[measured] W6CCl16 (Pnma, 92 atoms per cell, diffraction): cell volume V = 2112 Å³
[measured] HgPt (P4/mmm, Z = 1, diffraction): cell volume V = 33.76 Å³
[measured] La2Zr2O7 (Fd-3m, 88 atoms per cell, 298 K): cell volume V = 1257 Å³
[measured] TlBiP2Se6 (P21/c, Z = 4, 273 K, diffraction): cell volume V = 1054 Å³
[measured] FePt3 (L1_2, Pm-3m, 4 atoms per cell): cell volume V = 58.41 Å³
[measured] FeS (mackinawite, P4/nmm, Z = 2): cell volume V = 67.93 Å³
[measured] C12H16Cl4N2Pd (C2/m, 70 atoms per cell, 173 K, diffraction): cell volume V = 820.3 Å³
[measured] SrCu9Ge4 (I4/mcm, 56 atoms per cell, diffraction): cell volume V = 815.1 Å³
[measured] NaNO3 (R-3c, hexagonal axes, 30 atoms per cell, 293 K, diffraction): cell volume V = 374.4 Å³
[measured] CuFeO2 (delafossite, R-3m, hexagonal axes, 12 atoms per cell): cell volume V = 137.3 Å³
[measured] SmCoGa5 (P4/mmm, 7 atoms per cell, X-ray powder diffraction): cell volume V = 123.4 Å³
[measured] Mg2Ni (Mg2Ni type, P6222, 18 atoms per cell): cell volume V = 311.2 Å³